Simulation summary

r2SCAN predicts that Y3Pt2Si2 (space group Cmcm) has an elastic constant C11 of 207 GPa, an elastic constant C12 of 79.9 GPa, an elastic constant C13 of 89.8 GPa, an elastic constant C22 of 176 GPa, an elastic constant C23 of 81.5 GPa and an elastic constant C33 of 161 GPa.

r2SCAN+U gives BaMn(PO4)2 (space group C2/m) (at 600 K) a v_median of heat carriers along the axis of smallest κ of 2.3 km s⁻¹ and a median phonon lifetime (heat-carrying modes, minimum-κ direction) of 2.9 ps.

r2SCAN+U predicts that TiV2O6 (space group Cm) has an electron effective mass along [010] of 3.2 m0, an electron effective mass along a direction 33° from [100] of 9.6 m0 and an electron mass 33° off the ab-plane normal of 44 m0.

r2SCAN predicts that Mo5SiB2 (molybdenum borosilicide) (space group I4/mcm, No. 140) has a real part of the dielectric constant at a wavelength of 633 nm of -9.0 and an ε2 at 633 nm of 16.

PET-OMAD-S (machine-learned potential) predicts that Mg1 Rh1 Ti1 Tl1 (space group F-43m, No. 216) has a bulk modulus B0 of 124 GPa.

r2SCAN+rVV10 predicts that Pd(001) on top of LaOCl(001) (matlockite structure) (remark: this method failed a lab check: a work of adhesion's change between two substrates) has an ideal work of separation (W_sep) of 0.76 J m-2, a metal–substrate work of adhesion Wa (not exceeding 2σ_metal) of 0.76 J m-2 and a wetting angle of 129 deg.

r2SCAN predicts that Nb1 Pt8 V2 (space group C2/m, No. 12) has a Vzz at the Nb nucleus of -1.62 ×10²¹ V/m², a niobium electric field gradient (EFG) asymmetry parameter of 0.33, an absolute value of the nuclear quadrupole coupling constant of niobium of 12.5 MHz, a highest pure quadrupole resonance frequency of niobium of 2.07 MHz and a Vzz at the V nucleus of -1.11 ×10²¹ V/m².

r2SCAN+U predicts that Ni1 O6 Pt2 Zn1 (space group Cmmm, No. 65) has a mean Zn on-site force constant of 106 N/m, a mean Ni on-site force constant of 373 N/m, a mean Pt on-site force constant of 686 N/m and a mean O on-site force constant of 288 N/m.

r2SCAN+rVV10 predicts that Bi12 La1 Rh4 (space group Im-3, No. 204) has an elastic constant C11 of 146 GPa, an elastic constant C12 of 49.3 GPa and an elastic constant C44 of 23.8 GPa.

r2SCAN predicts that Au1 Nb1 Zn2 (space group P4/mmm, No. 123) has an imaginary part of the interband dielectric function at 0.5 eV of 51, an imaginary part of the interband dielectric function at 0.75 eV of 37, an imaginary part of the interband dielectric function at 1 eV of 34, an imaginary part of the interband dielectric function at 1.25 eV of 24, an imaginary part of the interband dielectric function at 1.5 eV of 22 and an imaginary part of the interband dielectric function at 2 eV of 16.

r2SCAN+SOC predicts that Ru_Ir in A15 V3Ir (1/8 substitution) has a density of states N(E) averaged over approximately EF ± 0.4 eV of 0.701 states/eV per atom.

PET-OMat-S (machine-learned potential) predicts that ordered ZrSe0.5S0.5 (space group Ama2, No. 40) has a G_Hill of 24.09 GPa, an E_Hill of 63.41 GPa, a largest normal-mode wavenumber at the simulation cell's Brillouin-zone center of 313.7 cm⁻¹, a ΔE vs. Imma order of -4.535 meV/atom, a Poisson's ratio νH in the Hill approximation of 0.316 and a longitudinal wave velocity of the polycrystalline aggregate of 3.787 km s⁻¹.

r2SCAN predicts that β-bismuth niobate has a mean atomic volume of 13.8 Å³/atom. In the lab, it shows a volume of 13.55 Å³/atom (diffraction).

r2SCAN+rVV10 gives Hf(0001) on top of N-ended MoN(11−20) (δ-MoN structure) (remark: this method failed its lab check) an ideal work of separation (W_sep) of 5.02 J m-2, a metal–substrate work of adhesion Wa (not exceeding 2σ_metal) of 4.33 J m-2 and a wetting angle of 0 deg.

r2SCAN+rVV10 predicts that Bi2 Se6 Tl2 U1 (space group C2/m, No. 12) has an effective mass of electrons of 8.50 m0.

r2SCAN gives Rb2Nd(NO3)5·4H2O (space group Cc) a Rb 4p orbital occupancy per atom of 6.0, an occupied Rb 4p band center relative to the valence band maximum of -8.02 eV, a Nd 5d orbital occupancy per atom of 1.1, an occupied Nd 5d band center relative to the valence band maximum of -3.58 eV, a N 2p orbital occupancy per atom of 1.8 and an occupied N 2p band center relative to the valence band maximum of -7.51 eV.